According to PET-MAD-S 1.6 (machine-learned potential), SrTiPt2Sn [I-4m2, No. 119] has a lowest q = 0 optical phonon frequency ν_opt (minus sign if imaginary) of 81.76 cm-1. At the PET-OMat-S (machine-learned potential) level, TiPt2Ag [I4/mmm, No. 139] shows a lowest q = 0 optical phonon frequency ν_opt (minus sign if imaginary) of 112.4 cm-1. At the r2SCAN + spin-orbit coupling level, SnGe3Te4 [R3m, No. 160] (remark: The undoped crystal's own electrons and holes change the coefficient by 10 μV/K or more up to 10¹⁸ per cm³ at 300 K, up to 10¹⁹ at 600 K and up to 10¹⁹ at 900 K, and the second set's often at heavier doping and lower temperature too. Those values hang on the gap, and on giving electrons and holes the same relaxation time. r2SCAN usually makes a gap too narrow. HSE06 gives these bands a gap of 0.17 eV) shows an intrinsic thermopower at 300 K with a scattering rate proportional to the density of states of 197 μV K⁻¹, an intrinsic thermopower at 600 K with a scattering rate proportional to the density of states of 108 μV K⁻¹ and an intrinsic thermopower at 900 K with a scattering rate proportional to the density of states of 75 μV K⁻¹. According to DFT-r2SCAN, the (001) facet of Cu8HfTa7O24 [P2, No. 3] has a γ_surf of 0.84 J/m2. At the r2SCAN+rVV10 level, R-3m PdCoO2(01-15) on Im-3m Ta(110) shows a work of separation W_sep of 4.67 J/m2, a closest atomic contact across the interface of 1.99 Å and a work function difference (PdCoO2 minus Ta) of 0.740 eV. When GdAlO3 (Pnma) is measured, the volume is 10.38 Å³/atom (295 K, diffraction). At the DFT-r2SCAN level, gadolinium aluminate [R-3c, No. 167] shows a volume of 10.3 Å^3/atom. At the r2SCAN+rVV10 level, Mg2CdS3 [Cc, No. 9] shows a lattice thermal conductivity κa at 300 K from r2SCAN BTE calculations of 7.81 W/m·K, a b-axis lattice thermal conductivity at 300 K from the Boltzmann transport equation with r2SCAN of 6.67 W/m·K, a lattice thermal conductivity along the c axis at 300 K (BTE, r2SCAN) of 8.16 W/m·K, a κ-weighted median phonon MFP (r2SCAN, BTE, 300 K) of 160.0 nm, an isotopically pure average lattice thermal conductivity at 300 K (r2SCAN, BTE) of 7.61 W/m·K and a four-phonon scattering fraction for heat-carrying modes at 300 K from the Boltzmann transport equation with r2SCAN of 12.0 %. According to r2SCAN + spin-orbit coupling, holes in GeP7 [P21/c] (remark: The undoped crystal's own electrons and holes change the coefficient by 10 μV/K or more up to 10¹⁹ per cm³ at 900 K, and the second set's often at heavier doping and lower temperature too. Those values hang on the gap, and on giving electrons and holes the same relaxation time. r2SCAN usually makes a gap too narrow. HSE06 gives these bands a gap of 1.12 eV) has a Seebeck coefficient α for a doping density of 1e+18/cm³ at 600 K of 539 μV K⁻¹, a Seebeck coefficient α for a doping density of 1e+19/cm³ at 600 K of 346 μV K⁻¹, a Seebeck coefficient α for a doping density of 1e+20/cm³ at 600 K of 164 μV K⁻¹ and a Seebeck coefficient α for a doping density of 1e+21/cm³ at 600 K of 43 μV K⁻¹.